First-principles data

Calculations on Ta4Li3CsO12 (Im-3) with GGA-PBEsol yield a volume of 11.5 Å³ per atom. With r²SCAN, we obtain for TiNi2Na2S4 (C2/m) a volume of 16.9 Å³ per atom. With r²SCAN+D3, we obtain for ZrTe3O8 (Ia-3) a volume of 14.9 Å³ per atom. Experiment gives it a volume of 15.06 Å³/atom (293 K, diffraction). Calculations on BaB2C2 (I4/mcm) with PET-OMAD-S (machine-learned potential) yield a volume of 13.0 Å³ per atom.